DFT results

CaMgC6P [P3m1] by r2SCAN -> net spin moment 0.00 Bohr magnetons per atom
Cs3AuHg [R3c] by r2SCAN -> net spin moment 0.00 Bohr magnetons per atom
P4S14 [P-1] by r2SCAN -> net spin moment 0.00 Bohr magnetons per atom
MnZr6I12 [R-3] by r2SCAN+rVV10 (remark: the magnetic order is undecided) -> net spin moment 0.00 Bohr magnetons per atom
tetragonal antiperovskite Li2(OH)Cl by r2SCAN+D4 -> net spin moment 0.00 Bohr magnetons per atom
NaFeO2 [I-42d] by r2SCAN -> net spin moment 0.00 Bohr magnetons per atom; vs measured: NaFeO2 (R-3m): saturation moment per atom 1.25 μB (in a saturating field, pulsed-field magnetization to 25 T)
ZrPI [C2/m] by rev-vdW-DF2 -> net spin moment 0.00 Bohr magnetons per atom
SrHgBi [P6_3mc] by HSE06 -> net spin moment 0.00 Bohr magnetons per atom
LiSr2CoN2 [P4_2/mnm] by r2SCAN -> net spin moment 0.33 Bohr magnetons per atom
(SCl2)(I2) [P2/c] by rev-vdW-DF2 -> net spin moment 0.00 Bohr magnetons per atom
CuAl2P5 [Pmn2_1] by r2SCAN -> net spin moment 0.00 Bohr magnetons per atom
LuCuAl [P-62m] by r2SCAN -> net spin moment 0.00 Bohr magnetons per atom
Na3ScO3 [R-3c] by r2SCAN -> net spin moment 0.00 Bohr magnetons per atom
TaRhSi [Pnma] by r2SCAN -> net spin moment 0.00 Bohr magnetons per atom
NaRhGeO4 [Pnma] by r2SCAN -> net spin moment 0.00 Bohr magnetons per atom
Cs2Se3 [Imm2] by r2SCAN+rVV10 -> net spin moment 0.00 Bohr magnetons per atom
Cs2HgCl2 [P4/nmm] by r2SCAN+rVV10 -> net spin moment 0.00 Bohr magnetons per atom
La2BiO2 [I4/mmm] by r2SCAN+rVV10 -> net spin moment 0.00 Bohr magnetons per atom
NbTeBr2Cl [P2/c] by r2SCAN+D4 -> net spin moment 0.00 Bohr magnetons per atom
KIrCl2F4 [P4_2/mcm] by r2SCAN -> net spin moment 0.00 Bohr magnetons per atom
Mn5Co3As2 [P4_2/mmc] by r2SCAN -> net spin moment 0.00 Bohr magnetons per atom
K2P2O5 [P-1] by r2SCAN -> net spin moment 0.00 Bohr magnetons per atom
HfZr5 [Pmmm] by r2SCAN -> net spin moment 0.00 Bohr magnetons per atom
elpasolite Cs2KLuF6 by r2SCAN+rVV10 -> net spin moment 0.00 Bohr magnetons per atom
Dy2Pd2Cd [P4/mbm] by r2SCAN (remark: 4f moments left out) -> net spin moment 0.00 Bohr magnetons per atom
Sc3Rh5B2 [P4/mbm] by r2SCAN -> net spin moment 0.00 Bohr magnetons per atom
NaYSF2 [P4mm] by r2SCAN -> net spin moment 0.00 Bohr magnetons per atom
MoOs2B [P-6m2] by r2SCAN -> net spin moment 0.00 Bohr magnetons per atom
CoNi3Ge3Sb [Pm] by r2SCAN -> net spin moment 0.00 Bohr magnetons per atom
NH4Cl3 [R3m] by r2SCAN -> net spin moment 0.00 Bohr magnetons per atom
Rh5Sn7 [I4mm] by r2SCAN -> net spin moment 0.00 Bohr magnetons per atom
BaCuInSe3 [Cmcm] by r2SCAN -> net spin moment 0.00 Bohr magnetons per atom